PuCs2Cl6 (space group P-3m1, No. 164)
functional: PET-OMat-S (machine-learned potential)
minimum optical phonon frequency ω_min at the Γ point (imaginary modes negative): 31.46 1/cm

In3Ga2Al2As7 (space group R3m)
functional: GGA-PBEsol
minimum optical phonon frequency ω_min at the Γ point (imaginary modes negative): 28.26 1/cm
Tr(κ_L)/3 at 300 K: 13.98 W/(m·K)
in-plane (⊥ c) lattice thermal conductivity at 300 K: 16.48 W/(m·K)
lattice contribution to the c-axis thermal conductivity at 300 K: 8.967 W/(m·K)
κ_l,avg (300 K, no isotope scattering): 14.03 W/(m·K)

MnFeO3 (space group R-3, No. 148)
functional: SevenNet-l3i5 (machine-learned potential)
minimum optical phonon frequency ω_min at the Γ point (imaginary modes negative): -340.9 1/cm

NbYSe4 (space group C2/c, No. 15), under biaxial strain of -1% in the (010) plane
functional: GGA-PBEsol
minimum optical phonon frequency ω_min at the Γ point (imaginary modes negative): 38.92 1/cm

W3Te4 (space group P63/m, No. 176), ε_[1-100] = +3%, uniaxial
functional: GGA-PBEsol
minimum optical phonon frequency ω_min at the Γ point (imaginary modes negative): 43.16 1/cm

Rh2FeTa3 (space group P4/mmm, No. 123), cell parameters taken from Hf3FeRh2
functional: SevenNet-0 (machine-learned potential)
remark: doubtful: it relaxed to a cell whose proportions differ from the given one's by over 8%
minimum optical phonon frequency ω_min at the Γ point (imaginary modes negative): -56.87 1/cm

GeO2 (space group Pna21), +1% uniaxial strain along [100]
functional: r2SCAN meta-GGA
minimum optical phonon frequency ω_min at the Γ point (imaginary modes negative): 88.47 1/cm
orientationally averaged electronic relative permittivity ε_r,∞: 2.677
mean long-wavelength refractive index: 1.636
experiment: unstrained GeO2 (P42/mnm): electronic permittivity 4.4 (along c); unstrained GeO2 (quartz, P3121): refractive index 1.735

Ir7Fe (space group Fm-3m, No. 225), external pressure of 15 GPa
functional: GGA-PBEsol
remark: not the ground state
minimum optical phonon frequency ω_min at the Γ point (imaginary modes negative): 97.95 1/cm

Ti4N (space group Cmmm)
functional: HISS
minimum optical phonon frequency ω_min at the Γ point (imaginary modes negative): 111.8 1/cm

GaGe2Sb (space group I-42d), at 6 GPa
functional: GGA-PBEsol
minimum optical phonon frequency ω_min at the Γ point (imaginary modes negative): 37.23 1/cm

AuCdP (space group P63/mmc, No. 194)
functional: MACE-MPA-0 (machine-learned potential)
minimum optical phonon frequency ω_min at the Γ point (imaginary modes negative): -91.90 1/cm

Mg2ZnN2 (space group I4/mmm), at 16 GPa
functional: GGA-PBEsol
minimum optical phonon frequency ω_min at the Γ point (imaginary modes negative): 157.0 1/cm

InAlP2 (space group P-4m2)
functional: BLYP
minimum optical phonon frequency ω_min at the Γ point (imaginary modes negative): 62.50 1/cm

Ti2HfN (space group Cmmm, No. 65)
functional: SevenNet-l3i5 (machine-learned potential)
minimum optical phonon frequency ω_min at the Γ point (imaginary modes negative): 95.05 1/cm

V3Mo3Au2 (space group R32)
functional: GGA-PBEsol
minimum optical phonon frequency ω_min at the Γ point (imaginary modes negative): 89.86 1/cm

Zn3CdSe2Te2 (space group R3m, No. 160)
functional: N12
minimum optical phonon frequency ω_min at the Γ point (imaginary modes negative): 27.24 1/cm